Simulation summary

r2SCAN gives K3Ca2RhO6 in C2/m an E(VB) − E(VB−1) in the spin channel of the valence-band maximum of 0.31 eV.
r2SCAN gives C15 Laves phase BaRh2 a NN Rh–Rh separation of 2.78 Å and a minimum Ba–Rh interatomic distance of 3.26 Å.
WC predicts that NbRu5 in Cmmm has an average DOS within approximately ±0.2 eV of the Fermi level of 1.058 states/eV per atom.
PBEsol predicts that La2Cu3Al4Ge in P-4m2 (on the lattice of La2Au3Al4Ge) has an average DOS within approximately ±0.2 eV of the Fermi level of 0.438 states/eV per atom.
r2SCAN shifted to the HSE06 gap gives Ca2TiO4 in P21/c a refractive index at 589 nm at 9° to the c axis of 1.88, a refractive index at 589 nm for light polarized almost perpendicular to the bc plane of 1.92 and a refractive index n_b at 589 nm of 1.94.
r2SCAN gives Ni2As in P4/nmm a R(450 nm) of 46 %, a R(550 nm) of 51 %, a R(633 nm) of 55 % and a R(650 nm) of 56 %.
r2SCAN predicts that D023 MgAg3 has a real part of the dielectric constant at a wavelength of 633 nm of -17 and an imaginary part of the relative permittivity at 633 nm of 2.1.
r2SCAN with HSE06 band edges gives the point defect K_Ba in Ba2VN3 in Cmce (site 8f at 0 0.06 0.15) (remark: further charges may be stable) an E_CBM - E(0/−) of 2.17 eV.
revM06 predicts that cesium lead bromide (CsPbBr3) in I4/mcm (+0.8% biaxial strain in the (110) plane) has a computed smallest direct gap of 4.127 eV.
r2SCAN+U+rVV10 predicts that Fr3TiCl6 in C2/c has a ΔE_hull of 25 meV/atom, a density ρ of 4.08 g/cm^3 and a SOC-corrected formation energy of -2.134 eV/atom.
r2SCAN gives Li4Ga3Si3O12Br in P-43n an average Bader volume of Li of 3.5 Å3, an average Bader volume of Ga of 8.7 Å3, an average Bader volume of Si of 2.8 Å3, an average Bader volume of O of 17.8 Å3 and an average Bader volume of Br of 50.5 Å3.
HSE06 predicts that C7H8O3S in P212121 has a computed E_gap of 4.52 eV.
r2SCAN gives Sr2Ir3CuAs4 in P-4m2 a Sr 4d partial density of states at the Fermi level per eV per Sr atom of 0.32, an Ir 5d partial density of states at the Fermi level per eV per Ir atom of 0.77, a Cu 3d partial density of states at the Fermi level per eV per Cu atom of 0.22, an As 4s partial density of states at the Fermi level per eV per As atom of 0.040 and an As 4p partial density of states at the Fermi level per eV per As atom of 0.39.
SCAN predicts that Rb4Li4TeSe3 in I4mm (remark: doubtful: it includes the strain energy of another functional's geometry) has a ΔE_f of -1.33 eV/atom.
r2SCAN predicts that LaYAl3 in Cmcm has a free-carrier plasma energy without interband screening of 2.56 eV, a smallest eigenvalue of the unscreened plasma frequency tensor of 1.81 eV, a lowest plasmon energy of 12.62 eV, a solar-weighted absorptance of an optically thick sample of 48 %, a VLT (10 nm film) of 31 % and an energy width ΔE of the hyperbolic window of 0.00 eV.
r2SCAN gives the (10-13) surface of ScTiN2 in P63/mmc a vacuum work function of 3.54 eV.
r2SCAN gives MgPd3P in P21/c a DOS(E_F) of 0.43 per eV per atom.
r2SCAN predicts that Mo2TcSe4 in P-1 has a worst-axis resistivity scaling figure of merit ρ_0 × λ of 867 ×10⁻¹⁶ Ω m².
HSE06 predicts that C10H8N4O3S in P21 has a computed smallest direct band-gap energy E_g,dir of 4.39 eV and a computed SOC-corrected band gap of 4.25 eV.
r2SCAN+rVV10 gives a Sr(0001)/Fe4N(110) stack an interfacial work of separation of 2.35 J m⁻², a shortest film–substrate distance of 2.41 Å and a contact potential of -1.26 eV.
DD-RSH-CAM gives Br on S's site in CsDyS4 in P4/nbm (remark: 4f levels left out) an E(+/0) - E_VBM of 0.96 eV, an E_CBM - E(+/0) of 1.57 eV, an E(0/−) - E_VBM of 1.03 eV and an E_CBM - E(0/−) of 1.50 eV.
r2SCAN gives Hf4Pd2AgAu5 in I4mm a computed E_gap of 0.00 eV.
r2SCAN+rVV10 predicts that C12H12CdN12 in P-1 has an intralayer electron effective mass of 4.4 m0, an electron DOS effective mass of 3.9 m0, an effective density of states for electrons at T = 300 K of 2e+20 per cm³, a gap to the next-higher conduction band of 0.09 eV, a hole effective mass m_h* of 22 m0 and a hole effective mass parallel to the layers of 16 m0.
r2SCAN+U predicts that CaVF5 in C2/c has a ΔE_hull of 0.0 meV/atom and a density ρ of 3.04 g/cm^3.
r2SCAN gives Fe2Ga in I4/mmm a shear modulus of elasticity of 66 GPa and a Young's modulus (Y) of 173 GPa.
r2SCAN predicts that Mg2InGa6 in Immm has a second-order elastic constant C11 of 82.0 GPa, a second-order elastic constant C12 of 22.1 GPa, a second-order elastic constant C13 of 43.3 GPa, a second-order elastic constant C22 of 95.7 GPa, a second-order elastic constant C23 of 44.9 GPa and a second-order elastic constant C33 of 116 GPa.
r2SCAN+U gives NaCaVF6 in P42nm a minimum V–F interatomic distance of 1.93 Å, a minimum Ca–F interatomic distance of 2.22 Å and a minimum Na–F interatomic distance of 2.24 Å.
r2SCAN gives RhIr2Mg3 in P4/mmm a ΔE_f of -0.35 eV/atom.
PET-OMat-S (machine-learned potential) gives the point defect Sb_Te in ZnGaAlSe3Te in P1 (1 in 5) an energy of substitution of 1.42 eV.
r2SCAN predicts that La2Rh3Ga in R-3m has a L* of 79, an a* coordinate in CIELAB color space of 2, a colour coordinate b* of 4 and a C* (CIELAB color) of 5.
r2SCAN+D3(BJ) gives Hf2ZrTiSe8 in C2/m a unit cell dimension a of 12.31 Å, a b of 7.432 Å and a unit cell dimension c of 8.888 Å.
Experimentally, La2MoO6 (I-42m) has a band gap of 3.65 eV (powder, absorption edge from reflection spectrum). HSE06 gives La2MoO6 in P212121 a computed smallest direct band-gap energy E_g,dir of 3.90 eV.